Ru
Electron affinity: 1.05 eV

Rh
Electron affinity: 1.14 eV